NiCo3B2 (Fmm2); PBEsol+DMFT; electronic specific heat coefficient 31.026 mJ/(mol K²)
Fe₅Al₄Si (P4/mmm, no. 123); PBEsol+DMFT; electronic specific heat coefficient 46.02 mJ/(mol K²)
Co₂Al (100) (Cmmm, no. 65), 4.0 Å film; PBEsol+DMFT; electronic specific heat coefficient 54.00 mJ/(mol K²)
Ti4TaSi5 (P4/mmm); PBEsol+DMFT; electronic specific heat coefficient 16.12 mJ/(mol K²)
ScAgNiSn (F-43m, no. 216); PBEsol+DMFT; electronic specific heat coefficient 4.512 mJ/(mol K²)
O3-NaTiS2 (R-3m), (11-20) surface, 6.9 Å film; PBEsol+DMFT; electronic specific heat coefficient 10.024 mJ/(mol K²)
Rh, -2% biaxial strain in the (110) plane; PBEsol+DMFT; electronic specific heat coefficient 3.544 mJ/(mol K²) [expt.: unstrained Rh (Fm-3m): Sommerfeld coefficient = 4.65 mJ/(mol K²) (from 1.8 to 4.2 K, from the heat capacity)]
TaNbIr (Fmmm, no. 69); PBEsol+DMFT; electronic specific heat coefficient 6.324 mJ/(mol K²)
Co2Ni2GeSi (P4mm); PBEsol+DMFT; electronic specific heat coefficient 25.998 mJ/(mol K²)
PtRhCo₈ (P4/m, no. 83); PBEsol+DMFT; electronic specific heat coefficient 148.2 mJ/(mol K²)
TiRhAg₂ (I4/mmm, no. 139); PBEsol+DMFT; electronic specific heat coefficient 4.712 mJ/(mol K²)
austenite (Fe), -1.5% uniaxial strain along [110]; PBEsol+DMFT; electronic specific heat coefficient 23.41 mJ/(mol K²) [expt.: unstrained Fe (α, Im-3m): Sommerfeld coefficient = 5.02 mJ/(mol K²) (low-temperature heat capacity)]
IrCoIn₂ (P4/mmm, no. 123); PBEsol+DMFT; electronic specific heat coefficient 16.552 mJ/(mol K²)
La₂CoRu₂Ni (C2/m, no. 12); PBEsol+DMFT; electronic specific heat coefficient 51.282 mJ/(mol K²)
Li₄Rh₂AlGa (P-4m2, no. 115); PBEsol+DMFT; electronic specific heat coefficient 6.280 mJ/(mol K²)
half-Heusler CoNbSb (F-43m), on the lattice of CoZnSb; PBEsol+DMFT; electronic specific heat coefficient 9.618 mJ/(mol K²)
A15 V₃Au (Pm-3n, no. 223), +1% uniaxial strain along [110]; PBEsol+DMFT; electronic specific heat coefficient 38.448 mJ/(mol K²)
HfRhPtSi (I-4m2); PBEsol+DMFT; electronic specific heat coefficient 5.884 mJ/(mol K²)
Hf₆RhPb₂ (P-62m, no. 189), +1% uniaxial strain along [0001]; PBEsol+DMFT; electronic specific heat coefficient 16.974 mJ/(mol K²)
BaSr₂RuSb₂O₆ (P3m1, no. 156); PBEsol+DMFT; electronic specific heat coefficient 7.88 mJ/(mol K²)
MoMnFeZn (F-43m, no. 216); PBEsol+DMFT; electronic specific heat coefficient 31.768 mJ/(mol K²)
VNi₂Te₃ (P2₁/m, no. 11); PBEsol+DMFT; electronic specific heat coefficient 10.236 mJ/(mol K²)
Nb₂PtAl₃ (R-3m, no. 166); PBEsol+DMFT; electronic specific heat coefficient 6.780 mJ/(mol K²)
NbSeS (P3m1), 1 + 1 superlattice; PBEsol+DMFT; electronic specific heat coefficient 5.187 mJ/(mol K²)